First-principles data

According to r2SCAN, Sc3Ru2In3 intermetallic (P-62m, #189) has an absorptive part ε2 of the interband dielectric function averaged from 800 to 2500 nm of 52.
At the r2SCAN level, scandium indium aluminum nitride (Sc2In2AlN5) (R3m, #160) (under 8 GPa pressure) shows a cell parameter a of 3.144 Å, a c-axis lattice parameter of 38.13 Å, a mass per unit volume of 6.360 g/cm3, a ⟨dNN⟩ of 2.190 Å, a shortest center-to-vertex distance in the In coordination polyhedron of 2.267 Å and a longest In–neighbour distance in the first coordination sphere of 2.296 Å.
According to the study of a defect (r²SCAN, against HSE06's band edges), interstitial Zn in HgCdSeS (R3m) has a defect formation energy for a midgap Fermi level, minimized over the allowed atomic chemical potentials of 0.56 eV and an interstitial E_f at EF = Eg/2 (elemental chemical potential) of -0.79 eV.
According to EV93, Al3Ga2BAs6 (Cm, #8) (+2.4% biaxial strain parallel to (010)) has a conduction-band effective mass of 0.15 m0.
According to r2SCAN, scandium niobium nitride (Sc3NbN4) (Cmmm, #65) has an average Bader volume of Sc of 8.6 Å^3, an average Bader volume of Nb of 11.1 Å^3 and an average Bader volume of N of 12.9 Å^3.
At the PBEsol level, rock-salt SnTe (Fm-3m) (-2.25% uniaxial strain along [001]) (remark: without LO-TO splitting) shows an ω_max(Γ) of 58 cm^-1. Experimentally, unstrained SnTe (rock salt, Fm-3m) has a zone-centre TO phonon of 3.2 meV, or 25.8 cm⁻¹ (4 K).
At the r2SCAN level, MgPd2Sn2 intermetallic (P-3m1, #164) shows an incompressibility of 98 GPa.
According to r²SCAN+rVV10, cesium potassium neptunium sulfide (Cs2KNp2S7) (I4/mmm, #139) has a net spin moment of 0.00 μB/atom.
According to HSE06, K3La3PtO8 (R-3m) has a calculated smallest direct gap of 3.11 eV, a calculated fundamental gap including spin–orbit effects of 3.02 eV and a calculated lowest direct bandgap including spin-orbit interaction of 3.02 eV.
According to r2SCAN, CaBe2Ge2-type Co2ThP2 has a Th-6d N(EF) per eV per Th atom of 0.21, a Th-5f N(EF) per eV per Th atom of 0.16, a Co-3d N(EF) per eV per Co atom of 0.32 and a P-3p N(EF) per eV per P atom of 0.16.
At the r2SCAN level, sodium thallium cobalt oxide (Na4Tl3CoO8) (R-3m, #166) shows an energy above the convex hull of 75 meV per atom, a cohesive energy of the solid of 3.61 eV/atom, a mass per unit volume of 7.44 g/cm3 and a formation energy E_f calculated with spin–orbit coupling (SOC) of -1.214 eV/atom.
At the r²SCAN+rVV10 level, a hexagonal V2AlC (0001)/trigonal Sb2Te (0001) junction shows an ideal work of separation of 2.01 J/m2, a minimum distance across the interface d_min of 2.54 Å and a Φ(film) − Φ(substrate) of 0.57 eV.
At the r²SCAN+U level, manganese hafnium titanium oxide (MnHfTiO6) (P42nm, #102) shows a splitting between the top valence band and the next same-spin band of 0.28 eV.
According to r2SCAN, radium niobium fluoride (Ra2NbF8) (Cm, #8) has a mean Nb spin moment together with the spin it induces in its surroundings of 1 μB.
At the r2SCAN level, Ca6RhPd5 intermetallic (Cmmm, #65) shows an absorption cross section per unit volume of a small sphere in water from 400 to 700 nm of 38 μm²/μm³ and an absorption cross section per unit volume of a small sphere in water from 700 to 1350 nm of 4.5 μm²/μm³.
At the an estimate of Ce³⁺'s light (r²SCAN+U ΔSCF and a learned potential's force constants) level, paralstonite barium calcium carbonate shows an estimated Ce³⁺ Stokes shift of 0.33 eV and an estimated spectral width of each of the two luminescence bands of trivalent cerium at 300 K of 229 meV.